We ran DFT (r2SCAN) on hexagonal V₄GeC₂S (No. 187) and found that its energy above hull is 70 meV/atom, its cohesive energy is 5.78 eV/atom, its states at Fermi level is 0.67 per eV per atom, its unenhanced Sommerfeld coefficient is 12.56 mJ/(mol K²) and its density is 6.02 g/cm³.

We ran DFT (r2SCAN) on tetragonal Cu₂Te₂O₅Br₂ (No. 81) and found that its isochoric heat capacity (50 K) is 73 J/(mol K), its isochoric heat capacity (100 K) is 132 J/(mol K), its isochoric heat capacity (200 K) is 196 J/(mol K), its isochoric heat capacity (298 K) is 228 J/(mol K), its isochoric heat capacity (600 K) is 260 J/(mol K) and its isochoric heat capacity (1000 K) is 268 J/(mol K).

We ran DFT (r2SCAN) on CaCu4As2 (R-3m) and found that its energy above hull is 15 meV/atom, its cohesive energy is 3.75 eV/atom, its states at Fermi level is 0.19 per eV per atom, its unenhanced Sommerfeld coefficient is 3.08 mJ/(mol K²) and its density is 6.65 g/cm³.

We ran DFT (r2SCAN) on tetragonal Ni₉MnV₂ (No. 123) and found that its energy above hull is 21 meV/atom, its cohesive energy is 4.73 eV/atom, its states at Fermi level is 0.36 per eV per atom, its unenhanced Sommerfeld coefficient is 10.2 mJ/(mol K²) and its density is 8.63 g/cm³.

We ran r²SCAN+U+rVV10 on monoclinic CrCl₃ and found that its vibrational entropy (50 K) is 10.0 J/(mol K), its vibrational entropy (100 K) is 33.2 J/(mol K), its vibrational entropy (200 K) is 78.8 J/(mol K), its vibrational entropy (298 K) is 112.8 J/(mol K), its vibrational entropy (600 K) is 178.8 J/(mol K) and its vibrational entropy (1000 K) is 228.8 J/(mol K). In the lab, it shows a standard entropy of 123 J/(mol K) (298.15 K, evaluated compilation).

We ran DFT (r2SCAN) on Zr5SbAs2 (I4/mcm) and found that its energy above hull is 0.0 meV/atom, its cohesive energy is 5.65 eV/atom, its states at Fermi level is 0.44 per eV per atom, its unenhanced Sommerfeld coefficient is 8.32 mJ/(mol K²), its density is 7.40 g/cm³ and its formation energy with spin-orbit coupling is -1.063 eV/atom.

We ran DFT (r2SCAN) on orthorhombic Ag₂La (No. 74) and found that its isochoric heat capacity (50 K) is 45.0 J/(mol K), its isochoric heat capacity (100 K) is 64.5 J/(mol K), its isochoric heat capacity (200 K) is 72.0 J/(mol K), its isochoric heat capacity (298 K) is 73.5 J/(mol K), its isochoric heat capacity (600 K) is 74.4 J/(mol K) and its isochoric heat capacity (1000 K) is 74.7 J/(mol K).

We ran DFT (r2SCAN) on La5InS8 (I-4) and found that its isochoric heat capacity (50 K) is 115 J/(mol K), its isochoric heat capacity (100 K) is 230 J/(mol K), its isochoric heat capacity (200 K) is 309 J/(mol K), its isochoric heat capacity (298 K) is 330 J/(mol K), its isochoric heat capacity (600 K) is 344 J/(mol K) and its isochoric heat capacity (1000 K) is 347 J/(mol K).